Computed values

perovskite calcium tin oxide, O_i by HSE06 => trap level Et − Ev (+2/0) 1.05 eV, trap depth Ec − Et (+2/0) 3.14 eV, trap level Et − Ev (0/−2) 3.45 eV, trap depth Ec − Et (0/−2) 0.74 eV
Ba3NbAs3O (Pnma) by r²SCAN+rVV10 => CBM effective mass 1.20 m0
AgAu2NbTe4 (P-42m, #111), H_i by r²SCAN+rVV10, against HSE06's band edges => donor transition level below the conduction band minimum 1.09 eV, acceptor energy level EA measured from the top of the valence band 0.37 eV, energy separation between the deepest defect level and the nearest band edge 0.37 eV, H⁺ interstitial formation energy at the valence band edge 1.49 eV
SrCuScTe3 (Cmcm, #63) by r2SCAN => r2SCAN λep at a hole doping of 0.05 h⁺/atom 0.184, r2SCAN ωln for hole doping of 0.05 per atom 9.2 meV, r2SCAN-based critical temperature for superconductivity in anisotropic theory under p-type doping of 0.05 holes per atom 0.0 K, r2SCAN Tc for p-type doping of 0.05 holes per atom 0.0 K
CaAu2F12 (C2, #5) by r2SCAN => powder d_eff 0.09 pm/V, maximum second-order NLO coefficient d for co-polarized fundamental and SH waves 0.14 pm/V, Miller's delta 0.021 pm/V
Al5Ge3 (Pmma, #51) by r2SCAN => pressure coefficient dν/dP of the highest optical mode at Γ 6.82 cm⁻¹ per GPa, Grüneisen parameter γ of the highest Γ-point mode 1.54, pressure derivative of the highest Raman-active phonon frequency 6.82 cm⁻¹ per GPa, smallest zone-centre mode Grüneisen parameter γi (ω > 50 cm⁻¹) -0.93, hydrostatic bulk modulus 79 GPa, highest zone-centre vibrational wavenumber excluding the longitudinal-optical (LO) shift 349 cm⁻¹
TiAuB (Cmcm) by r2SCAN => plasma frequency 4.28 eV, RMS Fermi velocity 4.87 ×10⁵ m/s, ρλ 14.3 ×10⁻¹⁶ Ω m², minimum unscreened plasma frequency 2.39 eV, plasma frequency along the direction where it is highest 5.51 eV, figure of merit ρλ along the optimal transport axis 8.12 ×10⁻¹⁶ Ω m²
CuAu-type copper indium telluride by r2SCAN => frequency of the lowest Γ-point optical mode (negative values denote imaginary frequencies) 47.85 cm⁻¹, lattice thermal conductivity (κxx + κyy + κzz)/3 at room temperature 8.247 W m-1 K-1, κL perpendicular to c at room temperature 8.764 W m-1 K-1, lattice thermal conductivity κL along c at room temperature 7.214 W m-1 K-1, orientation-averaged phonon thermal conductivity at room temperature for isotopically pure material 8.365 W m-1 K-1 [experimental value: CuInTe2 (I-42d): thermal conductivity = 6.12 W/(m K) (polycrystal, 295 K, laser flash); CuInTe2 (chalcopyrite, I-42d): thermal conductivity = 4.9 W/(m K) (300 K)]
RbTa(AsO4)2 (C2/m) by r²SCAN + SOC => r²SCAN energy gap with spin-orbit interaction 3.58 eV
CaMgW2N4 (P-3m1) by the study of doping limits (r²SCAN+rVV10, against HSE06's band edges) => p-type pinning level E_pin − E_VBM -1.73 eV, n-type pinning energy below the CBM 1.27 eV
pekovite (SrSi2B2O8), at 600 kelvin by r2SCAN => frequency ω at which the normalized cumulative κL reaches 50% 74 cm⁻¹, frequency ω at which the normalized cumulative κL reaches 90% 420 cm⁻¹
MnNb4S8 (P63/mmc, #194) by r²SCAN + SOC => MAE/V -0.016 MJ/m³, magnetocrystalline anisotropy (MCA) -0.024 meV per magnetic atom, spin-only magnetisation 0.18 T [experimental value: saturation moment per atom = 0.3231 μB (2H-NbS2 intercalate with 2a x 2a Mn superstructure, single crystal, 2 K, SQUID-VSM magnetometry)]
ScCuOTe (P4/nmm, #129) by PBEsol => volume 16.4 Å3/atom
Y3CuAl3Ge2 (P-62m, #189) by r2SCAN => number of 4d electrons per yttrium atom in filled states 2.2, occupied Y 4d band centre relative to EF -2.54 eV, number of 3d electrons per copper atom in filled states 9.7, occupied Cu 3d band centre relative to EF -3.87 eV, number of 3p electrons per aluminum atom in filled states 2.2, occupied Al 3p band centre relative to EF -3.40 eV
Nb3Pd (Cmmm) by r2SCAN => elastic stiffness constant C44 46.6 GPa, elastic stiffness constant C55 72.9 GPa, elastic stiffness constant C66 67.1 GPa
AlH3 (R-3c), holes by HSE06 + SOC => S at carrier concentration 1e+18 cm⁻³ and T = 600 K 863 uV/K, S at carrier concentration 1e+19 cm⁻³ and T = 600 K 665 uV/K, S at carrier concentration 1e+20 cm⁻³ and T = 600 K 466 uV/K, S at carrier concentration 1e+21 cm⁻³ and T = 600 K 267 uV/K
Zn2ScIn3O8 (R-3m) by MACE-MPA-0 (machine-learned potential) (remark: without LO-TO splitting) => highest optical phonon frequency at Γ 567 cm⁻¹
SrCuRuO6 (C2, #5) by r²SCAN+U => avg. spin mag. moment per Ru (own + induced) 1 μ_B
chopinite trimagnesium phosphate (P21/c, #14) by r2SCAN => effective electron mass in the b direction 0.45 m0, me* along a 0.46 m0, effective electron mass along c* 0.48 m0
NiSeO4 (Cmcm) by optPBE-vdW (remark: not the ground state) => formation enthalpy -0.75 eV/atom
CaY2ZrO6 (R3, #146), Y_Ca by DD-RSH-CAM => trap level Et − Ev (+1/0) 6.85 eV, trap depth Ec − Et (+1/0) 0.73 eV
HfPtSi (Pnma, #62) by HSE06 + SOC => undoped electrical conductivity over relaxation time at room temperature 17 ×10¹⁸ per Ω m s, undoped electrical conductivity over relaxation time at 600 K 22 ×10¹⁸ per Ω m s, undoped electrical conductivity over relaxation time at 900 K 28 ×10¹⁸ per Ω m s
Cd4MnSe2Te3 (Imm2, #44) by HSE06 (remark: not the ground state) => largest on-site spin moment 4.656 μ_B
IrRu4Ni3 (P2/m, #10) by HSE06 => Debye temperature ΘD from the average sound velocity 507.9 K